Simulation summary

BiZnK in No. 194 / HSE / theoretical E_g: 0.00 eV
portlandite calcium hydroxide / r2SCAN+D3 / ΔE_f: -2.05 eV atom⁻¹ [measured: formation enthalpy -986.59 kJ/mol (298 K)]
CuReN2 in P-6m2 / r²SCAN / calculated density: 10.79 g/cm³ / energy above the lowest-energy combination of other phases: -127 meV per atom / E_coh: 5.37 eV atom⁻¹
thallium antimony sulfide in No. 2, non-spin-polarized / r2SCAN+rVV10 / theoretical E_g: 1.27 eV
GaInHgS₄ in No. 82 / r²SCAN / calculated density: 4.90 g/cm³ / energy above the lowest-energy combination of other phases: 18 meV per atom / E_coh: 3.15 eV atom⁻¹
FeTaP in No. 62 / r²SCAN / net magnetization: 0.00 μB per atom
SnRhZrLi in No. 216 / r²SCAN / ΔE_f: -0.83 eV atom⁻¹
chalcopyrite zinc germanium phosphide in No. 122 / r2SCAN+rVV10 / calculated density: 4.21 g/cm³ / energy above the lowest-energy combination of other phases: -46 meV per atom / E_coh: 3.49 eV atom⁻¹ [measured: density 4.17 g/cm³ (chalcopyrite)]
lithium indium oxide in No. 141 / r2SCANh / theoretical E_g: 3.38 eV [measured: band gap 4.0 eV (tetragonal, powder, UV-vis diffuse reflectance)]
NbIr2Al in P4/mmm / GGA-PBEsol / Debye temperature Θ_D from the average sound velocity: 422.1 K
spinel-type AlFe₂O₄ / r²SCAN / largest atom-resolved magnetic moment: 3.75 μ_B / saturation magnetic polarisation J_s: 1.49 T / absolute value of the spin polarization at E_F: 100 % / energy of the lowest non-ferromagnetic order relative to the ferromagnetic state: 22 meV per magnetic atom
SrGaSnH in P3m1 / r2SCANh / atomic volume: 22.0 A^3/atom [measured: volume 22.59 Å³/atom (diffraction)]
CrMnN₂F₂ in No. 65, (1+1) SL / HSE / maximum site-projected spin moment: 3.659 μ_B
TaOsAg₂O₆ in No. 14 / r²SCAN / calculated density: 9.65 g/cm³ / E_coh: 5.38 eV atom⁻¹ / density of states at the Fermi level: 0.087 per eV per atom
Mn₂CeO₆ in No. 162 / r2SCAN+U / calculated density: 5.59 g/cm³ / energy above the lowest-energy combination of other phases: -5 meV per atom
MoTiHg₃O₂F₈ in No. 1 / HSE / theoretical E_g: 3.31 eV
fluorite-type copper dialuminide / GGA-PBE / calculated density: 4.03 g/cm³ / energy above the lowest-energy combination of other phases: -39 meV per atom / E_coh: 3.65 eV atom⁻¹ / density of states at the Fermi level: 0.29 per eV per atom [measured: CuAl2 (θ, I4/mcm): density 4.36 g/cm³]
Co2B2O5 in P-1 / r2SCAN+U / ΔE_f: -2.07 eV atom⁻¹
Al₃Ga₂InP₆ in No. 157 / MACE-MPA-0 (machine-learned potential) / ΔE_f: -0.48 eV atom⁻¹
KLiHgCl4 in Ama2 / r2SCAN+rVV10 / net magnetization: 0.00 μB per atom
Ru2GeHf in P4/mmm / GGA-PBE / lowest zone-center optical phonon frequency (negative if imaginary): 118.8 1/cm
cubic perovskite thallium manganese chloride in No. 221, transition: Néel / r2SCAN linear response, Monte Carlo / antiferromagnetic ordering temperature T_N from linear-response exchange parameters: 144 K [measured: TlMnCl3 (phase not stated): Néel temperature 120 K (magnetometry)]
AuKGeH in No. 156 / GGA-PBE / calculated density: 5.77 g/cm³ / energy above the lowest-energy combination of other phases: 14 meV per atom / E_coh: 2.70 eV atom⁻¹ / density of states at the Fermi level: 0.28 per eV per atom
PdBr2F in Immm / optB86b-vdW / ΔE_f: -0.65 eV atom⁻¹
Co2NiBe2 in I4/mmm, double counting: fixed, kelvin: 600 / PBEsol+DMFT at 600 K with a fixed double counting / DMFT magnetic-ion character of the band-edge states (lesser of the two edge values, 0 if there is no gap or a broad band defines it): 0.0 %
rhombohedral lanthanum ferrite, (0001) biaxial strain, ε_∥ = -4.5%, ε_⊥ = 0 / GGA-PBE (remark: doubtful) / maximum site-projected spin moment: 2.313 μ_B / energy relative to the unstrained structure: 104.5 meV per atom [measured: unstrained LaFeO3 (Pnma): ordered moment 4.6 μB (for Fe)]
4H-zinc sulfide, starting from the P63mc structure / GGA-PBEsol (remark: without LO-TO splitting) / maximum zone-center phonon frequency (no LO-TO splitting): 338 1/cm [measured: ZnS (F-43m): highest zone-centre phonon 277 cm⁻¹ (Raman scattering at room temperature)]
Al₄Co in No. 87 / PBE+D2 / DOS within ~0.2 eV of E_F: 0.469 states/eV per atom
Ge₅Si in No. 156, +0.75% isotropic strain within the (112̄0) plane / GFN1-xTB (tight binding) / atomic volume: 24.2 A^3/atom
BS in C2/m / r2SCAN+rVV10 / net magnetization: 0.00 μB per atom
MnTlF₄ in No. 15 / r2SCAN+U / calculated density: 6.10 g/cm³ / energy above the lowest-energy combination of other phases: -28 meV per atom
Na₂SbAsF₁₂ in No. 147 / a symmetry test for piezoelectricity / maximum energy harvesting figure of merit e31,f²/ε: 0.0 GPa / hydrostatic piezoelectric coefficient d_h: 0.0 pC/N / highest piezoelectric charge constant in shear: 0.0 pC/N / maximum thickness-shear electromechanical coupling coefficient k²: 0.0 %